Computed values

SmTlPb2 [I4/mmm] by the Hubbard-I limit (on PBEsol, with multiplets scaled to measurement) → height of the empty 4f level above the Fermi level 0.38 eV, valence of the lanthanide in the Hubbard-I limit 3